Simulation summary

## Cs4Ni3Cr3S8 (Cmm2)
DFT-PBE results
volume per atom: 26.7 Å³ per atom

## rock-salt MgS (Fm-3m), (001) plane strained biaxially by +1%
DFT-PBEsol results
volume per atom: 17.6 Å³ per atom
observed: unstrained MgS (Fm-3m): volume 17.61 Å³/atom (diffraction)

## AlRuTi2 (P3m1)
r2SCAN+SOC results
volume per atom: 15.7 Å³ per atom

## InTe (P4/nmm)
r2SCAN+rVV10 results
volume per atom: 30.8 Å³ per atom
observed: InTe (Fm-3m): volume 29.22 Å³/atom (diffraction)

## Ca7Mg5Te4O24 (R3)
DFT-r2SCAN results
volume per atom: 11.7 Å³ per atom

## WMgCa2O6 (Fm-3m)
MACE-MPA-0 (machine-learned potential) results
volume per atom: 12.3 Å³ per atom
observed: WMgCa2O6 (P21/c): volume 11.60 Å³/atom (293 K, diffraction)

## MgBe2F6 (P1)
DFT-r2SCAN results
volume per atom: 12.2 Å³ per atom

## AgRbSiP2 (Cccm)
DFT-r2SCAN results
volume per atom: 26.0 Å³ per atom